Simulation summary

2H-CuScO2, temperature: 300 by Boltzmann equation in PET-MAD, on a structure that the potential relaxed and DFT didn't → directionally averaged lattice contribution to the thermal conductivity at 300 K (MLFF + BTE) 24.20 W/m·K, largest principal value of the lattice thermal conductivity tensor at 300 K (machine learning interatomic potential, phonon BTE) 32.10 W/m·K, smallest principal value of the MLIP-based BTE lattice thermal conductivity tensor at 300 K 20.26 W/m·K, anisotropy factor κ_lat(max)/κ_lat(min) at T = 300 K from the BTE with MLIP force constants 1.59, orientation-averaged phonon thermal conductivity at 300 K excluding phonon-isotope scattering (BTE with MLIP force constants) 24.92 W/m·K, mean ratio of phonon linewidth to phonon frequency at 300 K from the Boltzmann equation with MLIP force constants 1.4 %
KSr3BiO6 (C2, no. 5) by DFT-r2SCAN → net magnetization 0.00 μB per atom
CdPoF6 (R-3, no. 148) by DFT-r2SCAN → D_calc 5.34 g/cm3, E_coh per atom 3.42 eV atom⁻¹
ordered TlMg0.5Zn0.5F3 (P4/mmm, no. 123) by the RPA on the volume (on PBEsol's orbitals) → V_0 (RPA) 13.94 Å³ per atom
ordered MoSe0.5Te1.5 (P3m1, no. 156) by DFT-PBEsol (remark: doubtful: it includes the strain energy of another functional's geometry) → heat of formation -0.39 eV atom⁻¹
Rb2KAgO2 (Ibam, no. 72) by DFT-r2SCAN → D_calc 4.29 g/cm3, E_coh per atom 2.80 eV atom⁻¹
FeTi3S6 (P-31c, no. 163) by DFT-r2SCAN → average discharge voltage to a 0.05 V cutoff vs. Li metal 1.14 V, lithium storage capacity with a lower cutoff voltage of 0.05 V 821 mAh/g, volume expansion on discharge to 0.05 V vs. Li metal 91 %
NaBa2N (P-3m1, no. 164) by r2SCAN+rVV10 → net magnetization 0.00 μB per atom
brucite MgH2O2 (P-3m1), +1% biaxial strain in the (0001) plane by HSE06@PBE → calculated bandgap energy 6.28 eV
K2Ta2WO9 (Cm), temperature: 800 by PET-MAD corrected by r2SCAN, by heating in classical dynamics → temperature of the first symmetry change of the time-averaged structure in molecular dynamics with a DFT-corrected potential 75 K
TaTiC (P3m1, no. 156), lattice fixed to that of TaVC by AM05+SOC → calculated bandgap energy 0.00 eV
YCl3 (P63/m, no. 176) by r2SCAN+rVV10 → heat of formation -2.70 eV atom⁻¹ [measured: YCl3 (C2/m): formation enthalpy -234.8 kcal/mol (298 K, solution calorimetry)]
CsVTe2 (I-4m2) by DFT-PBE → D_calc 4.76 g/cm3, decomposition energy ΔE_d (compound minus competing phases) 103 meV per atom, E_coh per atom 3.25 eV atom⁻¹, total density of states (TDOS) at E_F 0.41 per eV per atom
ThSb (Pm-3m) by DFT-r2SCAN → width of the energy window where the principal components of Re ε differ in sign 0.00 eV, metric chroma (C*) 5, lightness in CIE L*a*b* colour space 77, CIELAB a* -3, b* -4, lowest plasma energy ħω_p over all polarisations 3.57 eV
Na2Mn2BiAs (P4mm, no. 99) by r2SCAN+rVV10 → D_calc 5.33 g/cm3, decomposition energy ΔE_d (compound minus competing phases) 23 meV per atom, E_coh per atom 2.95 eV atom⁻¹
AgAlTe2 (P-4m2, no. 115) by r2SCAN+rVV10 → D_calc 5.36 g/cm3, decomposition energy ΔE_d (compound minus competing phases) 30 meV per atom, E_coh per atom 3.35 eV atom⁻¹
NaNbO3 (R3c) by DFT-PBE → D_calc 4.40 g/cm3, decomposition energy ΔE_d (compound minus competing phases) 12 meV per atom, E_coh per atom 5.99 eV atom⁻¹ [measured: NaNbO3 (orthorhombic, Pbcm): density 4.55 g/cm³]
AgAl3 (I4/mmm, no. 139) by DFT-r2SCAN → electrical resistivity at 300 K 5.9 μΩ-cm
NaSrCl3 (R-3, no. 148) by r2SCAN+rVV10 → net magnetization 0.00 μB per atom
HfWSi (Pnma, no. 62) by DFT-r2SCAN → net magnetization 0.00 μB per atom
Ba6Co5NbO17 (P-42m, no. 111) by r2SCAN+U → net magnetization 0.00 μB per atom
FePTe3 (R-3), sheet, 2 layers by rev-vdW-DF2 (remark: doubtful) → cleaving energy 0.51 J/m^2
Li4CrO5 (C2/c) by TASK → calculated bandgap energy 1.64 eV
NaPdH2 (P4/mmm) by PBEsol, harmonic → lowest zone-centre optic phonon wavenumber calculated with PBEsol (negative when imaginary) 174 1/cm, GGA-PBEsol frequency of the top Gamma-point phonon excluding the LO shift 1450 1/cm, minimum phonon wavenumber over wave vectors that double the unit cell (DFT-PBEsol, negative when imaginary) 49 1/cm, largest imaginary phonon frequency from PBEsol (shown as negative, 0 if none) 0 1/cm, highest phonon frequency calculated with PBEsol 1626 1/cm, ⟨ω_ph⟩ from PBEsol 542 1/cm
Zr2Mn3Cu (R-3m, no. 166) by DFT-r2SCAN → D_calc 6.84 g/cm3, decomposition energy ΔE_d (compound minus competing phases) 26 meV per atom, E_coh per atom 4.31 eV atom⁻¹, total density of states (TDOS) at E_F 0.54 per eV per atom
α-Bi2SeO5, -3% (100) biaxial strain by DFT (LDA) → harmonic mean of the directional hole effective masses 1.804 m_0
B1 RbH by PET-OMAD-S (machine-learned potential) → cell volume per atom 26.1 Å³ per atom [measured: volume 27.50 Å³/atom (diffraction)]
K2CoS2 (Ibam, no. 72) by DFT-r2SCAN → D_calc 2.61 g/cm3, decomposition energy ΔE_d (compound minus competing phases) -37 meV per atom, E_coh per atom 3.53 eV atom⁻¹
AsAlNSb (R3m, no. 160), lattice fixed to that of InAlNSb by DFT-r2SCAN → D(E) averaged from about 0.2 eV below to about 0.2 eV above E_F 0.423 states/eV per atom, intraband plasma frequency ω_p (isotropic average) 4.412 eV, ab-plane unscreened plasma frequency 4.231 eV, c-axis Drude plasma frequency 4.754 eV, orientationally averaged ρλ figure of merit 16.18 10⁻¹⁶ Ω m², ab-plane ρ × λ 17.42 10⁻¹⁶ Ω m²
Au2AgSn (P-6m2, no. 187) by vdW-DF-cx → heat of formation 0.02 eV atom⁻¹
TiCo2Ni (P4/mmm), kelvin: 600 by PBEsol+DMFT at 600 K, paramagnetic → charge gap of the paramagnetic DMFT solution 0.0 eV
hexagonal LiO (P63/mmc, no. 194) by revPBE+D3 → cell volume per atom 8.0 Å³ per atom [measured: volume 8.47 Å³/atom (diffraction)]